{"compound": "rhombohedral FO4Tm3", "space_group": "R-3m", "method": "r2SCAN, harmonic, at constant volume", "harmonic heat capacity CV at 298 K (r2SCAN) [J/(mol K)]": 161.6}
{"compound": "ScCo2Si4", "space_group": "Pnma", "method": "r2SCAN meta-GGA", "ΔE_hull [meV/atom]": 27, "cohesive energy [eV atom⁻¹]": 5.15, "N(EF) [per eV per atom]": 0.24, "Sommerfeld constant without mass enhancement [mJ/(mol K²)]": 3.99, "density [g/cm3]": 5.04}
{"compound": "trigonal Ir2Ni intermetallic", "space_group": "P-3m1", "system": "ε_biax = +0.75% in the (11-20) plane", "method": "PBEsol+DMFT", "γ [mJ/(mol K²)]": 10.878}
{"compound": "NbPtS2Te2", "space_group": "P1", "method": "PBEsol+DMFT", "γ [mJ/(mol K²)]": 12.588}
{"compound": "hexagonal La3CuSnS7 (lanthanum copper tin sulfide)", "space_group": "P6_3", "method": "r2SCAN meta-GGA", "vibrational entropy S_vib at T = 50 K [J/(mol K)]": 46, "vibrational entropy S_vib at T = 100 K [J/(mol K)]": 136, "vibrational entropy S_vib at T = 200 K [J/(mol K)]": 287, "vibrational entropy S_vib at T = 298 K [J/(mol K)]": 394, "vibrational entropy S_vib at T = 600 K [J/(mol K)]": 593, "vibrational entropy S_vib at T = 1000 K [J/(mol K)]": 744}
{"compound": "orthorhombic CaPdGa4 intermetallic", "space_group": "Cmcm", "method": "r2SCAN meta-GGA", "ΔE_hull [meV/atom]": 45, "cohesive energy [eV atom⁻¹]": 3.44, "N(EF) [per eV per atom]": 0.30, "Sommerfeld constant without mass enhancement [mJ/(mol K²)]": 4.26, "density [g/cm3]": 6.39}
{"compound": "Zr4NiGe", "space_group": "I422", "method": "PBEsol+DMFT", "γ [mJ/(mol K²)]": 16.824}
{"compound": "tetragonal KO3 (potassium oxide)", "space_group": "I4/mcm", "method": "r2SCAN meta-GGA", "CV at 50 K [J/(mol K)]": 30.8, "CV at 100 K [J/(mol K)]": 56.8, "CV at 200 K [J/(mol K)]": 72.0, "CV at 298 K [J/(mol K)]": 79.6, "CV at 600 K [J/(mol K)]": 91.6, "CV at 1000 K [J/(mol K)]": 96.4}
{"compound": "orthorhombic Mg2Rh3Si (magnesium rhodium silicide)", "space_group": "Cmmm", "method": "r2SCAN meta-GGA", "ΔE_hull [meV/atom]": 0.0, "cohesive energy [eV atom⁻¹]": 4.84, "N(EF) [per eV per atom]": 0.21, "Sommerfeld constant without mass enhancement [mJ/(mol K²)]": 2.88, "density [g/cm3]": 7.74}
{"compound": "a-Al0.78Hf0.16Ta0.06O1.64", "method": "r2SCAN+rVV10", "remark": "a learned potential made the glass", "phonon entropy at 300 K [k_B per atom]": 1.76, "energy of zero-point motion [meV/atom]": 85.7}
{"compound": "trigonal TiRu2MoN4 (titanium ruthenium molybdenum nitride)", "space_group": "P-3m1", "method": "PBEsol+DMFT", "γ [mJ/(mol K²)]": 20.712}
{"compound": "cubic La4CoZn intermetallic", "space_group": "F-43m", "method": "r2SCAN meta-GGA", "ΔE_hull [meV/atom]": 41, "cohesive energy [eV atom⁻¹]": 3.76, "N(EF) [per eV per atom]": 0.84, "Sommerfeld constant without mass enhancement [mJ/(mol K²)]": 11.82, "density [g/cm3]": 6.81}
{"compound": "CsCl-type AlNi", "system": "applied [001]–[110] shear of +4.5%", "method": "PBEsol+DMFT", "γ [mJ/(mol K²)]": 1.998}
{"compound": "orthorhombic BaN8Si6", "space_group": "Imm2", "method": "r2SCAN, quasi-harmonic to first order, at constant pressure, with the electrons' part, if any", "heat capacity at constant pressure at 300 K (r2SCAN) [J/(mol K)]": 219}
{"compound": "hexagonal CaZn2 intermetallic", "space_group": "P6_3/mmc", "method": "r2SCAN meta-GGA", "vibrational entropy S_vib at T = 50 K [J/(mol K)]": 12.9, "vibrational entropy S_vib at T = 100 K [J/(mol K)]": 42.6, "vibrational entropy S_vib at T = 200 K [J/(mol K)]": 86.7, "vibrational entropy S_vib at T = 298 K [J/(mol K)]": 115.2, "vibrational entropy S_vib at T = 600 K [J/(mol K)]": 166.5, "vibrational entropy S_vib at T = 1000 K [J/(mol K)]": 204.3, "expt.": "CaZn2 (Imma): standard entropy 101.7 J/(mol K) (298 K)"}
{"compound": "monoclinic Ti4Pd2In5 intermetallic", "space_group": "P2/m", "method": "r2SCAN meta-GGA", "ΔE_hull [meV/atom]": 29, "cohesive energy [eV atom⁻¹]": 3.91, "N(EF) [per eV per atom]": 0.33, "Sommerfeld constant without mass enhancement [mJ/(mol K²)]": 8.5, "density [g/cm3]": 7.76}
{"compound": "rhombohedral Sb3ScTe6", "space_group": "R-3m", "method": "r2SCAN+rVV10", "equilibrium volume at 300 K [Å3/atom]": 32.81, "theoretical density at a temperature of 300 K [g/cm3]": 5.95, "B_static [GPa]": 28, "K(T = 0 K) [GPa]": 27, "K(T = 300 K) [GPa]": 24, "heat capacity at constant pressure (T = 300 K) [J/(mol K)]": 247}
{"compound": "ZrCo2Ni4 intermetallic", "system": "(101)-oriented slab, thickness ≈ 11 Å, indices referred to the ordered cell", "method": "PBEsol+DMFT", "γ [mJ/(mol K²)]": 77.84}
{"compound": "orthorhombic AsNi2Si", "space_group": "Pbca", "method": "r2SCAN meta-GGA", "ΔE_hull [meV/atom]": 46, "cohesive energy [eV atom⁻¹]": 4.59, "N(EF) [per eV per atom]": 0.36, "Sommerfeld constant without mass enhancement [mJ/(mol K²)]": 3.36, "density [g/cm3]": 6.96}
{"compound": "orthorhombic Ti3Al intermetallic", "space_group": "Fmmm", "method": "PBEsol+DMFT", "γ [mJ/(mol K²)]": 12.452}
{"compound": "hexagonal Y3Mg3Pd2Au intermetallic", "space_group": "P-62m", "method": "r2SCAN meta-GGA", "ΔE_hull [meV/atom]": 8, "cohesive energy [eV atom⁻¹]": 3.93, "N(EF) [per eV per atom]": 0.81, "Sommerfeld constant without mass enhancement [mJ/(mol K²)]": 17.19, "density [g/cm3]": 6.30, "DFT+SOC formation energy [eV atom⁻¹]": -0.704}
{"compound": "a-Ge0.07Sb0.25Se0.68", "method": "r2SCAN+rVV10", "remark": "a learned potential made the glass", "phonon entropy at 300 K [k_B per atom]": 5.27, "energy of zero-point motion [meV/atom]": 23.6}
{"compound": "tetragonal Ca2AgGe (calcium silver germanide)", "space_group": "P4/mmm", "method": "r2SCAN meta-GGA", "ΔE_hull [meV/atom]": 76, "cohesive energy [eV atom⁻¹]": 3.22, "N(EF) [per eV per atom]": 0.37, "Sommerfeld constant without mass enhancement [mJ/(mol K²)]": 3.48, "density [g/cm3]": 4.50}
{"compound": "pyrochlore O7Ti2Y2", "method": "r2SCAN meta-GGA", "vibrational entropy S_vib at T = 50 K [J/(mol K)]": 20, "vibrational entropy S_vib at T = 100 K [J/(mol K)]": 62, "vibrational entropy S_vib at T = 200 K [J/(mol K)]": 151, "vibrational entropy S_vib at T = 298 K [J/(mol K)]": 228, "vibrational entropy S_vib at T = 600 K [J/(mol K)]": 394, "vibrational entropy S_vib at T = 1000 K [J/(mol K)]": 528, "expt.": "standard entropy 211 J/(mol K) (single crystal, 298.15 K, integrated heat capacity)"}